{"compound": "ScTl2InBr6", "space_group": "R3", "method": "DFT-PBEsol", "calculated largest gap near E_F [eV]": 2.159, "calculated highest occupied to lowest unoccupied eigenvalue gap [eV]": 2.159}
{"compound": "CsTiO6I", "space_group": "P312", "system": "neutral Ar interstitial, 27-atom cell", "method": "MGGAC", "calculated largest gap near E_F [eV]": 2.909, "calculated highest occupied to lowest unoccupied eigenvalue gap [eV]": 2.909}
{"compound": "SnGe₂SiSe₈", "space_group": "P-4", "system": "As on the Se site (next to 1 Ge and 1 Si), 1 in 16", "method": "DFT-HSE06", "calculated largest gap near E_F [eV]": 1.565, "calculated highest occupied to lowest unoccupied eigenvalue gap [eV]": 1.565, "cell spin magnetic moment [μB]": 1, "highest spin magnetic moment among all atomic sites [μB]": 0.418}
{"compound": "ordered Sn₀.₁₈₇₅Si₀.₈₁₂₅", "space_group": "Cm", "system": "neutral Sn antisite on the Si site (site 3 of 13), 48-atom cell", "method": "HISS", "calculated largest gap near E_F [eV]": 0.689, "calculated highest occupied to lowest unoccupied eigenvalue gap [eV]": 0.689}
{"compound": "In₃GaAl₂As₆", "space_group": "Cm", "method": "vdW-DF3-opt1", "calculated largest gap near E_F [eV]": 0.295, "calculated highest occupied to lowest unoccupied eigenvalue gap [eV]": 0.295}
{"compound": "BaSr₂MoN₄", "space_group": "Pmn2₁", "system": "O on the N site (site 1 of 3), 1 in 16", "method": "DFT-HSE06", "calculated largest gap near E_F [eV]": 2.067, "calculated highest occupied to lowest unoccupied eigenvalue gap [eV]": 0.941, "cell spin magnetic moment [μB]": 1, "highest spin magnetic moment among all atomic sites [μB]": 0.330}
{"compound": "Cd₂Zn₃S₃Se₂", "space_group": "Imm2", "system": "neutral Se vacancy (next to 4 Zn), 30-atom cell", "method": "DFT-PBEsol", "calculated largest gap near E_F [eV]": 1.371, "calculated highest occupied to lowest unoccupied eigenvalue gap [eV]": 1.371}
{"compound": "CaAgF3", "space_group": "R3c", "system": "neutral Ag-on-Ca antisite, 30-atom cell", "method": "DFT-HSE06", "calculated largest gap near E_F [eV]": 2.033, "calculated highest occupied to lowest unoccupied eigenvalue gap [eV]": 1.858, "cell spin magnetic moment [μB]": 1, "highest spin magnetic moment among all atomic sites [μB]": 0.647}
{"compound": "Mg3Sn2ZnO6", "space_group": "Pm", "method": "PBE0-1/3", "calculated largest gap near E_F [eV]": 4.280, "calculated highest occupied to lowest unoccupied eigenvalue gap [eV]": 4.280}
{"compound": "Rb₄I₄Cl₂₃F", "space_group": "Cm", "method": "optPBE-vdW", "remark": "doubtful: the cell may not be fully relaxed", "calculated largest gap near E_F [eV]": 1.934, "calculated highest occupied to lowest unoccupied eigenvalue gap [eV]": 1.934}
{"compound": "CdZn₂S₂Se", "space_group": "P6₃mc", "method": "DFT-HSE06", "calculated largest gap near E_F [eV]": 2.407, "calculated highest occupied to lowest unoccupied eigenvalue gap [eV]": 2.407}
{"compound": "zinc-blende CdTe", "space_group": "F-43m", "system": "Sn substituting for Cd, 1 in 16", "lab value": "undoped CdTe (cubic, F-43m): band gap = 1.45 eV", "method": "EV93", "calculated largest gap near E_F [eV]": 0.787, "calculated highest occupied to lowest unoccupied eigenvalue gap [eV]": 0.787}
{"compound": "SiN₂", "space_group": "Pa-3", "system": "Se on the Si site, 1 in 16", "method": "DFT-r2SCAN", "calculated largest gap near E_F [eV]": 2.515, "calculated highest occupied to lowest unoccupied eigenvalue gap [eV]": 2.515}
{"compound": "InGa₃PSb₃", "space_group": "R3m", "system": "Sn on the Ga site, 1 in 12", "method": "DFT-HSE06", "calculated largest gap near E_F [eV]": 0.273, "calculated highest occupied to lowest unoccupied eigenvalue gap [eV]": 0.000}
{"compound": "Fr4ZnP2", "space_group": "R-3m", "method": "DFT-PBEsol", "calculated largest gap near E_F [eV]": 0.366, "calculated highest occupied to lowest unoccupied eigenvalue gap [eV]": 0.366}
{"compound": "Na₃LiWO₅", "space_group": "P-1", "method": "AK13", "calculated largest gap near E_F [eV]": 4.114, "calculated highest occupied to lowest unoccupied eigenvalue gap [eV]": 4.114}
{"compound": "titanite-type CaGe₂O₅", "space_group": "C2/c", "system": "Te on the Ge site (4-fold site), 1 in 8", "method": "DD-RSH-CAM", "calculated largest gap near E_F [eV]": 5.117, "calculated highest occupied to lowest unoccupied eigenvalue gap [eV]": 5.117}
{"compound": "CsCrTe₂", "space_group": "R3m", "system": "neutral Cs vacancy, 28-atom cell", "method": "MVS", "calculated largest gap near E_F [eV]": 0.676, "calculated highest occupied to lowest unoccupied eigenvalue gap [eV]": 0.000}
{"compound": "Nb3TeCl7", "system": "neutral Cl vacancy (site 2 of 3) in a sheet, 33-atom cell", "method": "DFT-HSE06", "remark": "doubtful: differences from other cells or methods may come from unequal k-meshes, smearings or other settings", "calculated largest gap near E_F [eV]": 0.582, "calculated highest occupied to lowest unoccupied eigenvalue gap [eV]": 0.252, "highest spin magnetic moment among all atomic sites [μB]": 0.388}
{"compound": "InCl3", "system": "sheet", "method": "mTASK", "calculated largest gap near E_F [eV]": 5.820, "calculated highest occupied to lowest unoccupied eigenvalue gap [eV]": 5.820}
{"compound": "CaZnO₂", "space_group": "P3₁21", "system": "Ag on the Zn site, 1 in 9", "method": "DFT-HSE06", "calculated largest gap near E_F [eV]": 2.205, "calculated highest occupied to lowest unoccupied eigenvalue gap [eV]": 1.462, "cell spin magnetic moment [μB]": 1, "highest spin magnetic moment among all atomic sites [μB]": 0.374}
{"compound": "orthorhombic AgCNS", "lab value": "AgCNS (C2/c): band gap = 3.4 eV (powder, nanostructure, diffuse reflectance)", "method": "DFT-HSE06", "calculated largest gap near E_F [eV]": 3.472, "calculated highest occupied to lowest unoccupied eigenvalue gap [eV]": 3.472}
{"compound": "keatite (silica)", "system": "Ga on the Si site (site 1 of 2), 1 in 12", "lab value": "undoped SiO2 (phase not stated): band gap = 9.0 eV (indirect)", "method": "revTPSS", "calculated largest gap near E_F [eV]": 5.528}
{"compound": "LiFeSn₂O₆", "space_group": "C2/c", "method": "DSH", "remark": "not the ground state", "calculated largest gap near E_F [eV]": 4.604, "calculated highest occupied to lowest unoccupied eigenvalue gap [eV]": 4.604, "highest spin magnetic moment among all atomic sites [μB]": 4.380}
{"compound": "silver phosphate", "space_group": "P-1", "method": "DFT-r2SCAN", "calculated largest gap near E_F [eV]": 0.762, "calculated highest occupied to lowest unoccupied eigenvalue gap [eV]": 0.762}
{"compound": "ordered Si₀.₅Ge₀.₅", "space_group": "P2₁/m", "system": "neutral Ge antisite on the Si site (next to 3 Ge and 1 Si), 48-atom cell", "lab value": "Si0.5Ge0.5 (alloy, amorphous): optical gap = 1.45 eV (film, hydrogenated a-Si,Ge:H, about 50 at.% Ge, glow discharge, Tauc plot)", "method": "DFT-HSE06", "calculated largest gap near E_F [eV]": 0.973, "calculated highest occupied to lowest unoccupied eigenvalue gap [eV]": 0.973}
{"compound": "PtTeCl2", "system": "sheet", "method": "DFT-PBEsol", "calculated largest gap near E_F [eV]": 1.483, "calculated highest occupied to lowest unoccupied eigenvalue gap [eV]": 1.483}
{"compound": "In₄Al₃As₄Sb₃", "space_group": "Imm2", "system": "neutral As vacancy (site 3 of 4), 28-atom cell", "method": "M05", "remark": "doubtful: a missing or small moment may come from starting with too little spin, or none", "calculated largest gap near E_F [eV]": 0.270, "calculated highest occupied to lowest unoccupied eigenvalue gap [eV]": 0.000, "cell spin magnetic moment [μB]": 0.000, "highest spin magnetic moment among all atomic sites [μB]": 0.000}
{"compound": "Rb₂KMnF₆", "space_group": "I4/m", "method": "DFT-HSE06", "remark": "doubtful", "calculated largest gap near E_F [eV]": 3.745}
{"compound": "Li₂SrAsH", "space_group": "Cmcm", "system": "neutral H vacancy, 40-atom cell", "method": "DD-RSH-CAM", "calculated largest gap near E_F [eV]": 1.432, "calculated highest occupied to lowest unoccupied eigenvalue gap [eV]": 1.432, "cell spin magnetic moment [μB]": 1, "highest spin magnetic moment among all atomic sites [μB]": 0.058}
{"compound": "MgFeAlO₄", "space_group": "Imma", "method": "DFT (LDA)", "calculated largest gap near E_F [eV]": 1.116, "calculated highest occupied to lowest unoccupied eigenvalue gap [eV]": 1.116}
{"compound": "Zn₃STe₂", "space_group": "C222", "method": "DFT-PBEsol", "calculated largest gap near E_F [eV]": 0.323, "calculated highest occupied to lowest unoccupied eigenvalue gap [eV]": 0.323}